Computed values

When Ca1 Rh5 Sc4 (space group P4/mmm, #123) is calculated with r2SCAN, the formation energy is -0.94 eV per atom.

When Fe1 Pt2 Zn1 (space group P4/mmm, #123) is calculated with RPA@PBEsol (remark: doubtful: it includes the strain energy of another functional's geometry), the formation energy is -0.49 eV per atom.

When La1 P1 Rh1 (space group I41md, #109) is calculated with r2SCAN, the formation energy is -1.40 eV per atom.

When Ca3 O8 V2 (space group P21/c, #14) is calculated with HSE06, the formation energy is -2.93 eV per atom. Measurements on Ca3 O8 V2 (R3c) find a formation enthalpy of -3780 kJ/mol, or -3.01 eV/atom (298 K, thermochemical tables).

We ran r2SCAN on H4 Ti2 Zr1 (space group Fd-3m, #227) and found that its formation energy is -0.53 eV per atom.

When As2 Ni1 S2 Sr3 (space group Cmcm, #63) is calculated with r2SCAN, the formation energy is -1.40 eV per atom.

When As4 La5 O1 (space group I4, #79) is calculated with r2SCAN+rVV10, the formation energy is -2.01 eV per atom.

When B2 O6 Te1 (space group P21/c, #14) is calculated with r2SCAN, the formation energy is -1.71 eV per atom.

When Se3 Sr1 (space group P-421m, #113) is calculated with PET-OMat-S (machine-learned potential), the formation energy is -0.95 eV per atom.

When Pd2 Zn3 (space group R-3m, #166) is calculated with r2SCAN, the formation energy is -0.47 eV per atom.

When Bi1 Na1 O8 W2 (space group P-1, #2) is calculated with r2SCAN+rVV10, the formation energy is -2.18 eV per atom.

We ran r2SCAN on Br1 H1 O1 Pb1 (space group P63mc, #186) and found that its formation energy is -1.19 eV per atom.

We ran PBEsol on Ag1 Ru1 Sc1 Y1 (space group P4mm, #99) and found that its formation energy is -0.43 eV per atom.

When Mg1 Y4 (space group I4/mmm, #139) is calculated with r2SCAN, the formation energy is -0.02 eV per atom.

We ran r2SCAN on Cu1 Li1 Mg1 Sn1 (space group F-43m, #216) and found that its formation energy is -0.14 eV per atom.

When Ga2 I6 Na1 Tl3 (space group C2/m, #12) is calculated with r2SCAN+rVV10, the formation energy is -0.68 eV per atom.

When Cu1 O8 Pt3 (space group R-3m, #166) is calculated with r2SCAN+U+rVV10, the formation energy is -0.54 eV per atom.

We ran r2SCAN+rVV10 on Pb1 Se2 Si2 (space group P-3m1, #164) and found that its formation energy is -0.26 eV per atom.

We ran r2SCAN+rVV10 on La4 Sb2 Sn1 Te1 (space group I-4m2, #119) and found that its formation energy is -1.48 eV per atom.

We ran r2SCAN on half-Heusler YPdBi and found that its formation energy is -1.05 eV per atom.

When Co1 Mg1 Te3 (space group Pmn21, #31) is calculated with r2SCAN+rVV10, the formation energy is -0.47 eV per atom.

We ran rev-vdW-DF2 on Cd1 Pb4 Se2 Te3 (space group R3m, #160) and found that its formation energy is -0.44 eV per atom.

When Ni1 Si2 Zr2 (space group P4/mbm, #127) is calculated with LDA (remark: doubtful: it includes the strain energy of another functional's geometry), the formation energy is -0.87 eV per atom.

When Co3 Pt1 Sc2 (space group R-3m, #166) is calculated with MACE-MPA-0 (machine-learned potential), the formation energy is -0.55 eV per atom.

We ran r2SCAN on In1 Pd2 Zr2 (space group P42/mnm, #136) and found that its formation energy is -0.73 eV per atom.

When Mo1 N6 Zr5 (space group P-3m1, #164) is calculated with LDA (remark: doubtful: it includes the strain energy of another functional's geometry), the formation energy is -1.89 eV per atom.

When Au1 Ba1 Ga1 (space group Pnma, #62) is calculated with r2SCAN, the formation energy is -0.65 eV per atom.

When S4 Ta1 Tl3 (space group I-43m, #217) is calculated with HSEsol, the formation energy is -0.71 eV per atom.

When Si1 Te4 Zn2 (space group I-42m, #121) is calculated with PBEsol, the formation energy is -0.22 eV per atom.

When Hf2TiRu3Fe3Si3 (space group Imm2) is calculated with optB86b-vdW (remark: doubtful: it includes the strain energy of another functional's geometry), the formation energy is -0.68 eV per atom.

When Ge5OSe4 (space group C2) is calculated with r2SCAN+rVV10, the formation energy is -0.42 eV per atom.

When Ca5MgTe5S (space group Cm) is calculated with SevenNet-l3i5 (machine-learned potential), the formation energy is -1.56 eV per atom.